Calculated properties

compound & space group & system & experiment & method & remark & result \\
\hline
titanium niobium sulfide TiNb3S6 & P6322 & - & - & DFT-PBE & - & largest site-resolved magnetic moment 0.72 μ_B; saturation magnetic polarisation Js 0.07 T; abs(P(EF)) 98 %; energy by which FM order is favored over the best competing order 17 meV per magnetic atom \\
scandium yttrium nitride ScYN2 & P4/nmm & - & - & SevenNet-0 (machine-learned potential) & without LO-TO splitting & ω_max(Γ) 602 1/cm \\
SrCr2As2 & I4/mmm & - & ordered moment = 1.9 μB (for Cr, give or take 0.1, at 12 K, by neutron diffraction, on a polycrystal) & DFT-r2SCAN & - & largest site-resolved magnetic moment 3.13 μ_B; saturation magnetic polarisation Js 0.00 T; abs(P(EF)) 0.0 %; energy by which FM order is favored over the best competing order -246 meV per magnetic atom \\
gadolinium cobalt aluminum oxide Gd2CoAlO6 & P21/c & - & - & DFT-PBE & - & net magnetization 0.0 μB per atom \\
cobalt rhodium nitride Co3RhN & Pm-3m & - & - & DFT-r2SCAN & - & rms Fermi velocity 2.77 10⁵ m/s; majority-spin plasma frequency squared minus minority-spin plasma frequency squared -6.9 eV² \\
VNbLaBaO6 & Pc & - & - & DFT-r2SCAN & - & enthalpy of formation -3.2 eV/atom \\
SnGeBi4Te8 & Cm & sheet, 2 layers & - & PBE+D3(BJ) & - & cleavage energy 0.5 J/m^2 \\
Cd(OH)2 & P-3m1 & - & density = 4.79 g/cm³ (given as specific gravity) & DFT-r2SCAN & - & density ρ 4.87 g/cm3; energy above the convex hull of competing phases -23 meV/atom; E_coh per atom 3.44 eV/atom \\
alpha-SnO & P4/nmm & - & volume = 17.48 Å³/atom (diffraction) & DFT-r2SCAN & - & atomic volume 18 Å^3/atom \\
ordered Ge0.5Si0.5As & P63/mmc & - & - & r²SCAN+rVV10 & - & enthalpy of formation -0.1 eV/atom \\
cerium tin chloride CeSnCl6 & P-31c & - & - & r²SCAN+rVV10 & - & enthalpy of formation -1.9 eV/atom \\
Os-Ir-Hg-Zn compound Os2IrHg2Zn & P4/mmm & - & - & DFT-r2SCAN & - & atomic volume 16 Å^3/atom \\
SrAl2O7B2 & R-3c & - & - & r²SCAN, of the electrons alone, at long wavelengths & - & linear birefringence 0.071; refractive index n 1.539 \\
LaTcO2N & Pmc21 & - & - & DFT-r2SCAN & - & density ρ 7.48 g/cm3; E_coh per atom 6.23 eV/atom; DOS at the Fermi level 0.293 per eV per atom \\
Sc-Ti-Ru compound Sc3TiRu4 & Im-3m & - & - & PET-OMAD-S (machine-learned potential) & - & vt (polycrystal) 2.708 km/s; elastic Debye temperature θD 364.1 K \\
tungsten fluoride WF4 & Fmmm & - & - & r²SCAN+U & - & density ρ 6.66 g/cm3; energy above the convex hull of competing phases 34 meV/atom \\
sinoite (Si2N2O) & - & (010) surface plane, 5.5 Å thick film & - & DFT (LDA) & - & E_vac − E_CBM 4.2 eV \\
KCoO2 & P3121 & - & KCoO2 (tetragonal, P4/nmm): density = 3.65 g/cm³ (powder, directly measured, not X-ray density) & r²SCAN+U & - & density ρ 3.49 g/cm3; energy above the convex hull of competing phases 37 meV/atom \\
titanium niobium copper germanide Ti2Nb2CuGe & F222 & - & - & PBEsol with the coupling to phonons & - & electronic specific heat coefficient γ 24.43 mJ/(mol K²) \\
Ta3Nb & Fm-3m & - & - & DFT-r2SCAN & - & atomic volume 18 Å^3/atom \\
Ag2TaNbO6 & R3 & - & - & at 0 K, r²SCAN & - & largest linear electro-optic coefficient at constant strain 49.52 pm/V; n³r^S in the optimum orientation 717.6 pm/V; maximum ratio of clamped n³r to the dielectric constant in the field direction 10.49 pm/V \\
WC-type MoP & - & - & - & DFT (LDA) & - & density of states N(E) averaged over approximately EF ± 0.2 eV 0.377 states/eV per atom; average Fermi velocity 6.388 10⁵ m/s \\
potassium hafnium phosphide K2HfP2 & Ibam & - & - & r²SCAN+rVV10 & - & net magnetization 0.0 μB per atom \\
TlHCO2 & Pnna & - & - & DFT-r2SCAN & - & ion-clamped dielectric constant 3.29; frequency of the softest optical mode at the Brillouin-zone center 23 1/cm; highest zone-centre vibrational frequency including the LO shift 2932 1/cm \\
dwornikite (NiSO4·H2O) & - & - & - & r²SCAN+rVV10 & - & theoretical bandgap 3.2 eV \\
RbNaSe2 & P63/mmc & - & - & an independent-particle absorption spectrum (r²SCAN+rVV10, shifted to HSE06's gap) & - & high-frequency dielectric constant ε∞ in the independent-particle approximation 3.80; long-wavelength birefringence in the independent-particle approximation 0.337; static refractive index in the independent-particle approximation 1.95; spread in the absorption edge across light polarizations 0.49 eV; theoretical absorption onset relative to the band gap 0.03 eV \\
zinc-blende BP & F-43m & (110) surface, 14.4 Å film & - & DFT-r2SCAN & - & E_vac − E_CBM 5.1 eV \\
F–Si–Si–CH3 surface dimer under +1% strain & - & - & - & DFT-PBE & - & E_strain + E_steric 0.16 eV per dimer \\
Ru-Sn compound RuSn2 & Fm-3m & - & - & linear response in PBEsol & - & electron-phonon coupling constant λ 1.19 \\
Nb2CS2 & R-3m & - & - & DFT-r2SCAN & - & enthalpy of formation -1.0 eV/atom \\
rutile SnO2 & - & 4 GPa & - & DFT-PBE & - & harmonic mean of the directional hole effective masses 1.419 m_0 \\
sodium hafnium arsenide Na5HfAs3 & P21/c & - & volume = 24.48 Å³/atom (diffraction) & DFT-r2SCAN & - & atomic volume 24 Å^3/atom \\